Calculated properties

Task: estimate the r2SCAN meta-GGA result for CaTiWO6 (P-31c) (remark: has imaginary modes).
Answer: phonon ω_min (imaginary modes negative) -115 cm-1 and ω_max 814 cm-1

Q: What does r2SCAN meta-GGA give for AgYSi (P-62m)?
A: The atomic volume is 20.0 Å3/atom.

Q: What does G0W0 with spin-orbit coupling give for InAg2BSe4 (I-4)?
A: The computed energy band gap is 1.57 eV.

Task: estimate the r2SCAN+U result for Mo2MgO5 (Cmcm).
Answer: electron effective mass along [100] 1.4 m_e, electron m* (∥ c) 10 m_e and m_e* along b 35 m_e

Task: estimate the r2SCAN meta-GGA result for AlSrSi (P63/mmc).
Answer: DOS at E_F 0.40 per eV per atom

Task: estimate the r2SCAN+rVV10 result for RuLa4Se2S (P2/m).
Answer: R at λ = 450 nm 35 %, R at λ = 550 nm 34 %, R at λ = 633 nm 31 % and R at λ = 650 nm 32 %

Q: What does PET-OMat-S (machine-learned potential) give for Al5Co4Ru (P4/mmm)?
A: The G_VRH is 105.0 GPa, the Young's modulus (Voigt–Reuss–Hill average) is 263.2 GPa, the C11 is 269.5 GPa, the C12 is 130.2 GPa, the C13 is 126.7 GPa and the C33 is 296.5 GPa.

Q: What does r2SCAN shifted to the HSE06 gap give for AmScRa2O6 (Fm-3m)?
A: The absorption threshold for vertical transitions at α = 10 μm⁻¹ is 3.19 eV, the direct absorption coefficient at 589 nm is 0.00 per μm and the ideal PCE at 0.5 μm absorber thickness (direct transitions only) is 3.4 %.

Task: estimate the r2SCAN meta-GGA result for BiRhZr6 (Pm-3).
Answer: G-modulus 29.5 GPa, Young's modulus 81.2 GPa, Poisson ratio 0.38, D_calc 8.32 g/cc, K 112 GPa and A_U 2.1

Q: What does r2SCAN+U give for Co2Tl2KF7 (C2)?
A: The Néel point is 80 K, the T_MF is 152 K, the paramagnetic Curie temperature θ_p is -157 K, the magnon energy bandwidth is 26 meV and the maximum magnon velocity is 10 km/s.

Q: What does r2SCAN meta-GGA give for La2Mg4RuIr (Amm2)?
A: The ε_2^inter(3 eV) is 13 and the ε_2^inter(5 eV) is 5.1.

Q: What does r2SCAN meta-GGA give for an isolated Ge impurity in Sn4Ni3 (C2/m) (remark: it replaces Sn)?
A: The enthalpy of solution at saturation is 0.29 eV and the change in volume on solute incorporation is -6.0 Å³ per solute atom.

Task: estimate the DFT (PBEsol) result for a two-dimensional crystal of WSSe.
Answer: computed min. direct gap 1.834 eV

Q: What does r2SCAN+rVV10 give for C17H13N3O (P-1)?
A: The nearest-neighbour C–H distance is 1.08 Å, the nearest-neighbour C–O distance is 1.22 Å, the nearest-neighbour C–N distance is 1.26 Å and the shortest C–C bond length is 1.38 Å.

Q: What does r2SCANh give for La11CuIn8Ga12O48 (P1)?
A: The computed minimum direct energy gap is 1.63 eV, the D_calc is 6.33 g/cc and the energy relative to competing phases is 29 meV per atom.

Q: What does r2SCAN meta-GGA give for Os2SrP2 (I4/mmm) (remark: metallic, and in good metals electrons carry most of the heat)?
A: The B/G ratio is 1.98, the longitudinal elastic wave velocity (v_l) is 4.28 km/s, the sound velocity v_T (shear mode) is 2.35 km/s, the Debye-averaged speed of sound is 2.62 km/s, the θ_D is 294 K and the lower limit of lattice thermal conductivity is 0.71 W m⁻¹ K⁻¹.

Q: What does r2SCAN+rVV10 give for Na2Pb3PaSe6 (C2/m)?
A: The Pb 6s PDOS per atom integrated over occupied states is 2.0, the normalized first moment of the occupied Pb 6s projected density of states about the VBM is -8.09 eV, the Pb 6p PDOS per atom integrated over occupied states is 1.5, the Pa 6d PDOS per atom integrated over occupied states is 2.4, the Pa 5f PDOS per atom integrated over occupied states is 1.8 and the normalized first moment of the occupied Pa 5f projected density of states about the VBM is -0.96 eV.

Task: estimate the r2SCAN+rVV10 result for Ba3Se2S (C2/c) (at 600 K).
Answer: lattice contribution to the thermal conductivity parallel to a 2.4 W m⁻¹ K⁻¹, phonon thermal conductivity along b 2.3 W m⁻¹ K⁻¹ and κ_lat (c axis) 2.5 W m⁻¹ K⁻¹

Task: estimate the r2SCAN+rVV10 result for Rb4K2BiAs (P-6m2).
Answer: magnitude of the As quadrupole coupling constant 1.69 MHz and highest NQR transition frequency for As 0.845 MHz

Q: What does HSE06 + spin-orbit coupling give for p-type carriers in β-Sn2P2O7 (P-1) (remark: The holes are so heavy that they may hop rather than move in bands, which the calculation assumes)?
A: The S (600 K, doping 1e+18 cm⁻³) is 723 μV/K, the S (600 K, doping 1e+19 cm⁻³) is 524 μV/K, the S (600 K, doping 1e+20 cm⁻³) is 326 μV/K and the S (600 K, doping 1e+21 cm⁻³) is 128 μV/K.

Q: What does vdW-DF2 give for YTeI (P4/nmm)?
A: The E_f is -1.24 eV per atom.

Q: What does r2SCAN meta-GGA give for Mn2CoGe (F-43m) (remark: doubtful: the run may have ended in a false, metastable or unconverged electronic or spin state)?
A: The length of lattice vector a is 5.951 Å, the D_calc is 7.610 g/cc and the mean nearest-neighbour (NN) spacing is 2.577 Å.
Experimentally, it has a = 5.8 Å (polycrystal, powder XRD).

Task: estimate the r2SCAN meta-GGA result for In2Ra3O6 (I4/mmm).
Answer: conduction-band effective mass parallel to the ab plane 0.26 m_e and electron m* (∥ c) 0.46 m_e

Q: What does r2SCAN meta-GGA give for Pd2Ni (Pnma) (spins ferromagnetic)?
A: The computed energy band gap is 0.00 eV.

Q: What does r2SCAN+U give for perovskite TiYO3 (Pnma)?
A: The E_f is -3.60 eV per atom.

Q: What does HSE06 hybrid DFT give for PaInSrO5 (C2/c)?
A: The computed minimum direct energy gap is 4.51 eV, the computed band gap with SOC is 4.14 eV and the computed lowest direct bandgap including spin-orbit interaction is 4.25 eV.

Task: estimate the r2SCAN meta-GGA result for YScPtZn (F-43m).
Answer: DOS at E_F 0.49 per eV per atom

Task: estimate the r2SCAN meta-GGA result for IrRuY2Ge2 (Pmc21).
Answer: ω_p 2.32 eV, RMS Fermi velocity 2.95 ×10⁵ m/s, ρλ 29.1 ×10⁻¹⁶ Ω m², ω_p,min 1.59 eV, highest plasma frequency ω_p in any direction 2.96 eV and ρλ along the most favorable axis 17.4 ×10⁻¹⁶ Ω m²

Q: What does r2SCAN+rVV10 give for GeI2 (P-3m1)?
A: The electron affinity of the monolayer is 3.60 eV, the overall nucleus-to-nucleus thickness of the 2D sheet is 3.50 Å, the lattice strain on going from bulk to free-standing monolayer is 0.0 %, the interlayer spacing in the crystal is 6.90 Å and the minimum interatomic separation between neighbouring layers is 4.18 Å.

Q: What does r2SCAN+rVV10 with HSE06 band edges give for Vac_C in CH10AlFN2O6P2 (Cmcm) (remark: further charges may be stable)?
A: The zero-phonon line for electron capture in charge state +2 is 5.64 eV, the structural relaxation energy after a defect of charge +2 captures an electron is 2.58 eV, the average phonon energy for electron capture in charge state +2 is 52 meV, the HR factor S, lower limit (e⁻ capture, charge state +2) is 49.7, the classical electron capture barrier for charge state +2 is 0.91 eV and the PL band maximum ħω_max for radiative capture of a CBM electron in charge state +2 is 3.06 eV.

Task: estimate the r2SCAN+rVV10 result for C4H6N4 (C2/c).
Answer: hydrostatic pressure coefficient of the energy gap 72.1 meV/GPa, computed slope of E_g versus the natural logarithm of volume -1.01 eV, computed direct band gap deformation potential ∂E_g,dir/∂ln V -1.05 eV and K 14.0 GPa

Task: estimate the r2SCAN with HSE06 band edges result for O vacancy in MoTeO6 (R-3) (in equilibrium with the phases into which the crystal would decompose) (remark: further charges may be stable).
Answer: ΔE_f(q = +2) with the Fermi energy at the VBM -2.62 eV, ΔE_f(q = +1) with the Fermi energy at the VBM -0.44 eV and ΔE_f(q = 0) with the Fermi energy at the VBM 1.00 eV